Computed values

MEAM (force field) gives Ti3Pd7 (C2/m, no. 12) an atomic volume of 15.0 Å³ per atom.

PBEsol predicts that MgAl10O16 (R3m, no. 160) (ε_[1-100] = -0.8%, uniaxial) has an atomic volume of 9.3 Å³ per atom.

PBEsol predicts that BaPt2P (I41/amd) (+3% biaxial strain in the (110) plane) has an atomic volume of 26.1 Å³ per atom.

vdW-DF-cx gives CaTiF6 (Fm-3m, no. 225) an atomic volume of 17.6 Å³ per atom. In experiments on CaTiF6 (R-3m), the volume is 16.99 Å³/atom (diffraction).

r²SCAN+rVV10 predicts that CsLiUP2S8 (R-3c) has an atomic volume of 24.9 Å³ per atom.

r²SCAN+U gives NpBr3 (P6_3/m, no. 176) an atomic volume of 30.8 Å³ per atom. In the lab, it shows a volume of 29.73 Å³/atom (diffraction).

HSE06 gives Al4Ge3O12 (Pnma, no. 62) an atomic volume of 11.4 Å³ per atom.

r²SCAN predicts that BaAg2Ge2 (I4/mmm, no. 139) has an atomic volume of 23.0 Å³ per atom. When it is measured, the volume is 22.42 Å³/atom (diffraction).

r²SCAN+rVV10 predicts that Tm(OH)2Cl (P2_1/m, no. 11) has an atomic volume of 11.2 Å³ per atom. When it is measured, the volume is 11.73 Å³/atom (140 K, diffraction).

r²SCAN predicts that Y2Mg5 (Ibam, no. 72) has an atomic volume of 26.2 Å³ per atom.

r²SCAN gives Cs2NaAl3F12 (R-3m, no. 166) an atomic volume of 14.4 Å³ per atom. In experiments on Cs2NaAl3F12 (R-3m), the volume is 14.44 Å³/atom (diffraction).

SevenNet-0+D3(BJ) (machine-learned potential) gives ordered GaTe0.125Se0.5S0.375 (P3m1, no. 156) (at 2 GPa) an atomic volume of 22.5 Å³ per atom.

r²SCAN gives K2CuBr (Cmcm, no. 63) an atomic volume of 35.1 Å³ per atom.

PBEsol gives SrCu2GeTe4 (I-42m, no. 121) an atomic volume of 28.0 Å³ per atom.

rev-vdW-DF2 predicts that ordered Sn0.375Si0.125Ge0.5 (Amm2, no. 38) (+1% (100) biaxial strain) has an atomic volume of 28.8 Å³ per atom.

r²SCAN+rVV10 predicts that Al2SnAs2 (Amm2, no. 38) has an atomic volume of 24.2 Å³ per atom.